Calculated properties

Formula & Symmetry & Theory & Isochoric heat capacity (50 K) [J/(mol K)] & Isochoric heat capacity (100 K) [J/(mol K)] & Isochoric heat capacity (200 K) [J/(mol K)] & Isochoric heat capacity (298 K) [J/(mol K)] & Isochoric heat capacity (600 K) [J/(mol K)] & Isochoric heat capacity (1000 K) [J/(mol K)] & observed \\
\hline
gallium(III) sulfide (Ga2S3) & Cm & r2SCAN+rVV10 & 28.5 & 60.0 & 96.5 & 110.0 & 121.0 & 123.5 & Ga2S3 (monoclinic ordered metal-deficient zinc blende, Cc): heat capacity = 112.6 J/(mol K) (powder, 298 K, Tian-Calvet and relaxation calorimetry) \\
CuNiFe$_{4}$O$_{8}$ & C2/m & r2SCAN+U & 25 & 97 & 211 & 270 & 325 & 340 & - \\
Rb2AgNbSe4 & Fddd & r2SCAN+rVV10 & 103.2 & 152.0 & 183.2 & 191.2 & 197.6 & 198.4 & - \\
In2TiO5 & Pnma & r2SCAN & 23.2 & 63.2 & 124.0 & 154.4 & 185.6 & 194.4 & - \\
Sr7Bi3O2 & I4/mmm & r2SCAN+rVV10 & 145 & 226 & 274 & 287 & 296 & 298 & - \\
KSn2(PO4)3 & R-3 & r2SCAN & 52 & 128 & 232 & 295 & 387 & 423 & - \\
vanadium monosulfide (VS) & Cmcm & r2SCAN & 5.8 & 21.2 & 38.4 & 44.2 & 48.4 & 49.4 & - \\
Tl$_{2}$PbCu(NO$_{2}$)$_{6}$ & Fmmm & r2SCAN & 156 & 268 & 354 & 396 & 473 & 515 & - \\